Computed values

When BaGaGeH (P3m1) is calculated with r2SCAN+rVV10, the calculated Kane energy of the transition across the least direct gap is 13.61 eV.
When Sr2CoO2Cl2 (I4/mmm) is calculated with r2SCAN+U, the density is 4.47 g/cm³ and the energy above competing phases is -33 meV/atom.
When MoSiC2 (P-4m2) is calculated with PBEsol, the calculated band gap is 0.00 eV.
We ran HSE06 on Na2C2O4 (P21/c) and found that its calculated band gap is 5.29 eV.
We ran PBEsol+DMFT at 600 K on Y2Mn6O9 (C2/m) (double counting: following, kelvin: 600) and found that its magnetic ions' share of the states at the poorer edge of the gap by DMFT, taken as 0 if there is no gap or a wide band sets it is 0.0 % and its mean lasting moment of the Mn atoms by DMFT is 4.8 μB.
When BaAu2 (P6/mmm) is calculated with MACE-MPA-0 (machine-learned potential), the volume is 29.6 Å³ per atom. In experiments on it, the volume is 27.44 Å³/atom (diffraction).
We ran PET-OMAD-S (machine-learned potential) on α′-Ag3In (under 5 GPa) and found that its bulk modulus is 125 GPa.
When B1 MgSe is calculated with PBEsol, the volume is 20.2 Å³ per atom.